{"formula": "CuAg5Zn2", "sg": "Amm2", "xc": "r2SCAN", "Cu 3d contribution to N(EF) in states per eV per Cu atom": 0.075, "Ag 4d contribution to N(EF) in states per eV per Ag atom": 0.036, "Zn 3d contribution to N(EF) in states per eV per Zn atom": 0.004}
{"formula": "m-hafnium oxide", "case": "defect pair of S incorporated on the O sublattice and a Hf vacancy defect", "xc": "HSE06", "remark": "S_O–v_Hf can rearrange into a lower defect", "(2-/4-) CTL above the VBM [eV]": 3.44, "(2-/4-) CTL below the CBM [eV]": 2.25}
{"formula": "trigonal Ni2In3", "sg": "P-3m1", "case": "Y incorporated on the In sublattice (6-fold site), 1 of 18 replaced", "xc": "r²SCAN+SOC", "average DOS within approximately ±0.4 eV of the Fermi level [states/eV per atom]": 0.340}
{"formula": "monoclinic SbO2F", "sg": "Cc", "case": "hole-type charge carriers", "xc": "r²SCAN + spin-orbit coupling", "remark": "The holes are so heavy that they may hop rather than move in bands, which the calculation assumes", "Seebeck coefficient S at T = 600 K and doping concentration 1e+18 cm⁻³ [uV/K]": 864, "Seebeck coefficient S at T = 600 K and doping concentration 1e+19 cm⁻³ [uV/K]": 665, "Seebeck coefficient S at T = 600 K and doping concentration 1e+20 cm⁻³ [uV/K]": 467, "Seebeck coefficient S at T = 600 K and doping concentration 1e+21 cm⁻³ [uV/K]": 272}
{"formula": "Ho2O3", "sg": "C2/m", "xc": "r2SCAN", "bulk modulus B0 [GPa]": 165, "experiment": "Ho2O3 (Ia-3): bulk modulus 134 GPa (293 K)"}
{"formula": "La2Pt3AuSn4", "sg": "P-4m2", "xc": "r2SCAN", "imaginary dielectric function ε2 (interband only) at 0.5 eV": 50, "imaginary dielectric function ε2 (interband only) at 0.75 eV": 27, "imaginary dielectric function ε2 (interband only) at 1 eV": 22, "imaginary dielectric function ε2 (interband only) at 1.25 eV": 18, "imaginary dielectric function ε2 (interband only) at 1.5 eV": 19, "imaginary dielectric function ε2 (interband only) at 2 eV": 16}
{"formula": "orthorhombic cesium pentafluorotellurate(IV) (CsTeF5)", "sg": "Pnma", "xc": "r2SCAN", "constant-volume specific heat capacity at 298 K [J g⁻¹ K⁻¹]": 0.427}
{"formula": "monoclinic Zn24V15SbO64", "sg": "Cm", "xc": "HSE06", "calculated Eg^SOC [eV]": 4.32}
{"formula": "tetragonal AgNi2N4F5", "sg": "I4/mmm", "xc": "r²SCAN+rVV10", "cell volume per atom [Å3/atom]": 15}
{"formula": "rhombohedral Nb2Ru3Ge2", "sg": "R3m", "case": "99Ru Mössbauer spectrum", "xc": "r2SCAN", "average isomer shift relative to Ru metal [mm/s]": -0.32}
{"formula": "film of hexagonal Ti2AlN(0001) on tetragonal InGaSb2(100) [zincblende (110)]", "xc": "r²SCAN+rVV10", "remark": "this method failed a lab check: work of separation", "work of separation W_sep [J/m^2]": 2.69}
{"formula": "HfTi2C2", "sg": "P3m1", "case": "at 5 GPa", "xc": "r2SCAN", "volumetric strain [%]": -3.148}
{"formula": "Chevrel-phase lanthanum molybdenum sulfide", "case": "(11-20) facet", "xc": "r2SCAN", "remark": "on (11−20), C next to Mo, H to Mo and S", "dissociation barrier of adsorbed CH4 (r2SCAN) [eV]": 1.39, "CH4 dissociation barrier starting from the gas-phase molecule at the r2SCAN level [eV]": 1.145, "TS energy for CH4 bond scission calculated with the r2SCAN meta-GGA [eV]": 1.14}
{"formula": "V2Mo3", "sg": "Fmmm", "xc": "HISS", "calculated bandgap energy [eV]": 0.0}
{"formula": "BaV2O5", "sg": "Pmmn", "xc": "r²SCAN+U", "cell volume per atom [Å3/atom]": 15}
{"formula": "monoclinic iron metagermanate (FeGeO3)", "sg": "C2/c", "xc": "r²SCAN+U", "cell volume per atom [Å3/atom]": 12, "experiment": "volume 11.36 Å³/atom (diffraction)"}
{"formula": "triclinic MnAsO2", "sg": "P-1", "xc": "HSE06", "highest Mn on-site moment magnitude within atom-centered spheres [μB]": 3.41}
{"formula": "trigonal Ru3AgNi2", "sg": "P3m1", "xc": "PBEsol", "lowest q = 0 optical phonon frequency ν_opt (minus sign if imaginary) [cm⁻¹]": 56.62}
{"formula": "ZrV5Ga2N2", "sg": "Amm2", "xc": "r²SCAN+SOC", "cell volume per atom [Å3/atom]": 13}
{"formula": "Bi4O4Se3", "sg": "Amm2", "case": "As on Se's site", "xc": "r²SCAN, against HSE06's band edges", "donor depth below Ec [eV]": 0.80, "depth of the defect's deepest level from the nearer band edge [eV]": 0.43, "energy of the defect's acceptor level (E_VBM = 0) [eV]": 0.43, "classical capture barrier height in the configuration coordinate diagram [eV]": 0.18, "photon energy at the acceptor emission maximum [eV]": 0.56}
{"formula": "orthorhombic YbPtSi", "sg": "Pnma", "xc": "r2SCAN", "Yb 5d contribution to N(EF) in states per eV per Yb atom": 0.42, "Yb 4f contribution to N(EF) in states per eV per Yb atom": 1.45, "Pt 5d contribution to N(EF) in states per eV per Pt atom": 0.27, "Si 3p contribution to N(EF) in states per eV per Si atom": 0.51}
{"formula": "tetragonal Sr4As2O", "sg": "I4/mmm", "xc": "strained cells' levels (r²SCAN, without spin-orbit coupling)", "valence-band deformation potential [eV]": 2.7}
{"formula": "Au3Fe gate on a-HfO2", "xc": "r2SCAN", "remark": "a learned potential made the glass", "Φm of the separated electrode [eV]": 4.922, "unrelaxed work of adhesion [J/m^2]": 0.723}
{"formula": "monoclinic Ga2Se5", "sg": "C2/m", "case": "Ni at an interstitial site", "xc": "r²SCAN+rVV10, against HSE06's band edges", "donor depth below Ec [eV]": 0.92, "energy of the defect's acceptor level (E_VBM = 0) [eV]": 1.68, "depth of the defect's deepest level from the nearer band edge [eV]": 0.93}